W6Al2GaC3 (#8) / optB86b-vdW (remark: doubtful: it includes the strain energy of another functional's geometry) / formation energy from the elements 0.0 eV/atom
MnCo2In (#225) / RPA@PBEsol (remark: doubtful: it includes the strain energy of another functional's geometry) / formation energy from the elements 0.0 eV/atom
TiMo2N4 (#58) / BEEF-vdW / formation energy from the elements -0.8 eV/atom
vanadium triiodide (VI3) (#15) / r2SCAN+U+rVV10 / formation energy from the elements -0.6 eV/atom; vs measured: VI3 (phase not stated): formation enthalpy = -67 kcal/mol (298 K)
Sc4GaC2Sb (#187) / PET-OMat-S (machine-learned potential) / formation energy from the elements -0.7 eV/atom
strontianite (SrCO3) (Pnma) / vdW-DF3-opt2 / formation energy from the elements -2.5 eV/atom; vs measured: formation enthalpy = -1218.4 kJ/mol (298 K)
Ba2CaCuSb2F14 (C2/c) / r2SCAN+U / formation energy from the elements -3.2 eV/atom
Sc2ZrRh3Si3 (#38) / r2SCAN / formation energy from the elements -1.1 eV/atom
Cd4S3Te (#38) / r2SCAN / formation energy from the elements -0.7 eV/atom
HfPt7 (I4/mmm) / PBEsol / formation energy from the elements -0.6 eV/atom
LaY2As2 (#127) / r2SCAN+rVV10 / formation energy from the elements -1.3 eV/atom
Ag2HgGeTe4 (#82) / r2SCAN+rVV10 / formation energy from the elements -0.1 eV/atom
Mn3N (#38) / r2SCAN / formation energy from the elements -0.3 eV/atom; vs measured: Mn3N (phase not stated): formation enthalpy = -31.2 kcal/mol, or -0.338 eV/atom (298 K)
Zn4Cr3W(P2O7)4 (#1) / r2SCAN+U / formation energy from the elements -2.2 eV/atom
Ba2YInSe5 (Cmc21) / HSE06 / formation energy from the elements -1.9 eV/atom
SrY2S4 (#10) / vdW-DF3-opt2 (remark: doubtful: it includes the strain energy of another functional's geometry) / formation energy from the elements -2.3 eV/atom
half-Heusler LuPtBi / rVV10 / formation energy from the elements -0.9 eV/atom
Sc2S3 (R-3) / PBEsol / formation energy from the elements -2.0 eV/atom; vs measured: Sc2S3 (Fddd): formation enthalpy = -1171.5 kJ/mol (298 K)
mu-Ta7Ni6 / r2SCAN / formation energy from the elements -0.3 eV/atom
Tl4CaPu3O12 (#229) / r2SCAN+U / formation energy from the elements -2.2 eV/atom
VRh2Ni (#123) / GAM / formation energy from the elements -0.3 eV/atom
CaNiPdO4 (Imma) / r2SCAN+U / formation energy from the elements -1.6 eV/atom
In4Al3P6As (#8) / r2SCAN / formation energy from the elements -0.5 eV/atom
praseodymium oxysulfide (Pr2O2S) (#164) / r2SCAN+rVV10 / formation energy from the elements -3.4 eV/atom; vs measured: formation enthalpy = -1743 kJ/mol (powder, average of compiled experimental values)
Sr2ScPt4Ge3 (#115) / r2SCAN / formation energy from the elements -0.9 eV/atom
BaCaZr2O6 (Pmn21) / r2SCAN / formation energy from the elements -3.6 eV/atom
Cd3Zn2STe4 (#160) / r2SCAN / formation energy from the elements -0.6 eV/atom
Na2LiInI4 (I4/mmm) / SCAN / formation energy from the elements -1.3 eV/atom
LaAlP2O6 (R-3m) / HSE06 (remark: doubtful: it includes the strain energy of another functional's geometry) / formation energy from the elements -2.7 eV/atom
Cu5Au6As (#71) / r2SCAN / formation energy from the elements 0.0 eV/atom
La3FeIn3Ge2 (#189) / r2SCAN / formation energy from the elements -0.6 eV/atom
La2RhBi4 (#115) / r2SCAN+rVV10 / formation energy from the elements -0.8 eV/atom